DFT results

Crystal; Symmetry; System; observed; Functional; Result
rock-salt CaS; Fm-3m; -; a = 5.689 Å (rock salt, 298 K, X-ray diffraction); r2SCAN+D4; lattice constant a 5.679 Å
ordered AlP0.6As0.4; Imm2, no. 44; -; -; DFT (r2SCAN); "lattice constant a 3.928 Å; lattice constant b 19.63 Å; lattice constant c 5.550 Å; density 2.931 g/cm³; mean distance to the nearest neighbour 2.387 Å; shortest distance from As to its first shell of neighbours 2.438 Å"
tungsten titanium molybdenum telluride W2TiMoTe8; Pmm2, no. 25; In substituting for Ti, 1 out of 4; -; r2SCAN+rVV10; "lattice constant a 3.582 Å; lattice constant b 14.12 Å; lattice constant c 6.265 Å; mean distance from the doped site to its 6 nearest neighbours 2.932 Å; change in volume per atom 1.370 %"
TlNbOBr4; C2, no. 5; P = 1 GPa; TlNbOBr4 (C2): a = 13.049, b = 4.027, c = 7.706 Å (crystal structure determination, on the paper's own axes); r2SCAN+rVV10; "lattice constant a 12.75 Å; lattice constant b 3.944 Å; lattice constant c 7.574 Å; density 5.798 g/cm³; mean distance to the nearest neighbour 2.432 Å; shortest distance from Nb to its first shell of neighbours 1.772 Å"
rubidium lead bromide RbPb2Br5; I4/mcm, no. 140; -; a = 8.445, c = 14.593 Å (tetragonal (NH4)Pb2Br5 type, 300 K, synchrotron X-ray powder diffraction); PBE+D3; "lattice constant a 8.429 Å; lattice constant c 14.483 Å"
NaBaP3O9; P212121, no. 19; -; a = 5.785, b = 11.055, c = 12.278 Å (diffraction, on the paper's own axes); r2SCAN0; "lattice constant a 5.764 Å; lattice constant b 11.042 Å; lattice constant c 12.270 Å"
Ru2Al3; I4/mmm; W substituting for Ru, 1 in 10; -; DFT (r2SCAN); "lattice constant a 3.092 Å; lattice constant c 14.37 Å; mean distance from the doped site to its 14 nearest neighbours 2.830 Å; change in volume per atom 1.650 %"
ordered TlAgSe0.5S0.5; P4mm, no. 99; -; -; DFT (r2SCAN); "lattice constant a 4.260 Å; lattice constant c 8.226 Å; density 8.184 g/cm³; mean distance to the nearest neighbour 2.874 Å"
Pb4CdSTe4; R-3m, no. 166; under biaxial strain of -0.8% in the (0001) plane; -; hybrid DFT (HSE06); "lattice constant a 4.432 Å; lattice constant c 55.07 Å; density 7.888 g/cm³; mean distance to the nearest neighbour 3.109 Å; shortest distance from Te to its first shell of neighbours 3.052 Å; longest distance from Te to its first shell of neighbours 3.242 Å"
tantalum sulfide TaS2; R-3m, no. 166; -; "a = 3.335, c = 35.85 Å (6R); TaS2 (phase not stated): density = 6.86 g/cm³"; r2SCAN+D3(BJ); "lattice constant a 3.364 Å; lattice constant c 35.91 Å; density 6.938 g/cm³; mean distance to the nearest neighbour 2.465 Å; mean distance from S to its 3 nearest neighbours 2.465 Å"
rock-salt LaTe; -; -; a = 6.41 Å (rock-salt); AM05; lattice constant a 6.397 Å
barium bismuth arsenide Ba3BiAs4; Immm, no. 71; -; -; DFT (r2SCAN); "lattice constant a 4.873 Å; lattice constant b 6.487 Å; lattice constant c 17.16 Å; density 5.639 g/cm³; mean distance to the nearest neighbour 2.868 Å; shortest distance from As to its first shell of neighbours 2.448 Å"
calcium magnesium platinum germanide Ca2MgPt4Ge3; P-4m2, no. 115; -; -; DFT (r2SCAN); "lattice constant a 4.208 Å; lattice constant c 10.68 Å; density 9.681 g/cm³; mean distance to the nearest neighbour 2.637 Å"
Ti2MnIn; P4/mmm; at 4 GPa; -; DFT (r2SCAN); "lattice constant a 3.062 Å; lattice constant c 6.623 Å; density 7.101 g/cm³; mean distance to the nearest neighbour 2.649 Å; shortest distance from Ti to its first shell of neighbours 2.562 Å; longest distance from Ti to its first shell of neighbours 3.062 Å"
TiMo5Al2; R-3m; Ga substituting for Al, 1 in 8; -; DFT (r2SCAN); "lattice constant a 4.432 Å; lattice constant c 21.69 Å; mean distance from the doped site to its 14 nearest neighbours 2.896 Å; change in volume per atom -0.075 %"
ordered Mg0.75Zn0.25O; Cmmm, no. 65; P = 8 GPa; -; DFT (r2SCAN); "lattice constant a 5.877 Å; lattice constant b 8.315 Å; lattice constant c 2.943 Å; density 4.672 g/cm³; mean distance to the nearest neighbour 2.066 Å; shortest distance from O to its first shell of neighbours 2.053 Å"